{"formula": "Ti3Zn2In", "sg": "#123", "xc": "vdW-DF3-opt2", "atomic volume [Å³/atom]": 16.2}
{"formula": "Sr2Ag2PSb", "sg": "P-6m2", "case": "+4.5% biaxial strain in the (10-10) plane", "xc": "r²SCAN", "atomic volume [Å³/atom]": 27.8}
{"formula": "InSe2", "sg": "P-3m1", "xc": "rev-vdW-DF2", "atomic volume [Å³/atom]": 24.7}
{"formula": "Ca4PdAg3", "sg": "P4/mmm", "xc": "r²SCAN", "atomic volume [Å³/atom]": 24.1}
{"formula": "marcasite-type manganese diantimonide", "sg": "#58", "xc": "r²SCAN", "atomic volume [Å³/atom]": 24.3}
{"formula": "C11H13Cl2N3O8", "sg": "#4", "xc": "r²SCAN+rVV10", "atomic volume [Å³/atom]": 10.0}
{"formula": "Ti5NbC2", "sg": "Pm", "xc": "PET-OMat-S (machine-learned potential)", "atomic volume [Å³/atom]": 14.7}
{"formula": "Zr8Os", "sg": "#148", "case": "no spin", "xc": "r²SCAN", "atomic volume [Å³/atom]": 22.0}
{"formula": "YCI", "sg": "#12", "xc": "r²SCAN+rVV10", "atomic volume [Å³/atom]": 24.6, "experimental value": "volume 24.03 Å³/atom (diffraction)"}
{"formula": "ordered Sn0.6Si0.4", "sg": "#160", "case": "+1.6% uniaxial strain along [11-20]", "xc": "GFN1-xTB (tight binding)", "atomic volume [Å³/atom]": 28.8}
{"formula": "Cs4Tl4Te4SeS", "sg": "#2", "case": "-2.25% biaxial strain in the (001) plane", "xc": "PET-OMat-S+D3(BJ) (machine-learned potential)", "atomic volume [Å³/atom]": 41.7}
{"formula": "Fe2Al9Si4O24", "sg": "#12", "xc": "r²SCAN+U", "atomic volume [Å³/atom]": 9.4}